When Ir3Rh3Pt in R-3 is calculated with PBEsol, the C33 is 628.3 GPa, the C44 is 172.5 GPa, the Poisson's ratio from the Hill-averaged bulk and shear moduli is 0.261, the speed of sound (longitudinal, polycrystalline) is 5.645 km/s, the polycrystalline transverse sound velocity is 3.212 km/s and the Debye temperature from elastic wave velocities is 441.7 K.

We ran HSE06 on VIr4Ni3 in I4/mmm and found that its C33 is 397.0 GPa, its C44 is 204.9 GPa, its Poisson's ratio from the Hill-averaged bulk and shear moduli is 0.281, its speed of sound (longitudinal, polycrystalline) is 5.614 km/s, its polycrystalline transverse sound velocity is 3.100 km/s and its Debye temperature from elastic wave velocities is 442.8 K.

We ran vdW-DF-cx on perovskite KNiF3 and found that its C33 is 159 GPa, its C44 is 35.7 GPa and its C66 is 35.7 GPa.

We ran PBEsol on ScV2B6 in #191 and found that its C33 is 449.0 GPa, its C44 is 252.6 GPa, its Poisson's ratio from the Hill-averaged bulk and shear moduli is 0.136, its speed of sound (longitudinal, polycrystalline) is 11.23 km/s, its polycrystalline transverse sound velocity is 7.290 km/s and its Debye temperature from elastic wave velocities is 1177 K.

We ran MS2 on bixbyite In2O3 in #206 and found that its C33 is 242 GPa, its C44 is 60.5 GPa and its C66 is 60.5 GPa.

When ScZrBi in #129 is calculated with r2SCAN, the C33 is 156.2 GPa, the C44 is 29.29 GPa and the Poisson's ratio from the Hill-averaged bulk and shear moduli is 0.321.

When strontianite (SrCO3) in #62 is calculated with r2SCAN+D3, the C33 is 112 GPa, the C44 is 40.3 GPa and the C66 is 29.2 GPa.

When AuIn2 in Fm-3m is calculated with BLYP, the C33 is 48.3 GPa, the C44 is 11.6 GPa and the C66 is 11.6 GPa.

As measured, LaAlO3 (R-3c) has a C33 of 411 GPa (Brillouin scattering and ultrasound), a C44 of 121 GPa (Brillouin scattering and ultrasound) and a C66 of 93 GPa (Brillouin scattering and ultrasound). When rhombohedral LaAlO3 in R-3c is calculated with PBE+D3, the C33 is 376 GPa, the C44 is 113 GPa and the C66 is 90.7 GPa.

When scheelite-type HfGeO4 is calculated with optB86b-vdW, the C33 is 336 GPa, the C44 is 79.9 GPa and the C66 is 101 GPa.

We ran HSE06 on Al4NP2Bi in #115 and found that its C33 is 112.6 GPa, its C44 is 48.48 GPa, its Poisson's ratio from the Hill-averaged bulk and shear moduli is 0.288, its speed of sound (longitudinal, polycrystalline) is 5.957 km/s, its polycrystalline transverse sound velocity is 3.252 km/s and its Debye temperature from elastic wave velocities is 401.9 K.

We ran vdW-DF-cx on Ni3Si in #221 and found that its C33 is 335 GPa, its C44 is 143 GPa and its C66 is 143 GPa.

In experiments on SrO (Fm-3m), the C44 is 56 GPa (single crystal, single-crystal ultrasonics). When NaCl-type SrO is calculated with SCAN, the C33 is 198 GPa, the C44 is 56.8 GPa and the C66 is 56.8 GPa.

When TiNi (Pm-3m) is measured, the C44 is 40 GPa (B2). We ran rev-vdW-DF2 on B2 TiNi in #221 and found that its C33 is 183 GPa, its C44 is 47.4 GPa and its C66 is 47.4 GPa.

When CaB6 in #221 is calculated with optB86b-vdW, the C33 is 438 GPa, the C44 is 39.3 GPa and the C66 is 39.3 GPa.

When BaHOBr in #186 is calculated with optB88-vdW, the C33 is 61.57 GPa, the C44 is 3.95 GPa, the Poisson's ratio from the Hill-averaged bulk and shear moduli is 0.382, the speed of sound (longitudinal, polycrystalline) is 3.265 km/s, the polycrystalline transverse sound velocity is 1.428 km/s and the Debye temperature from elastic wave velocities is 167.4 K.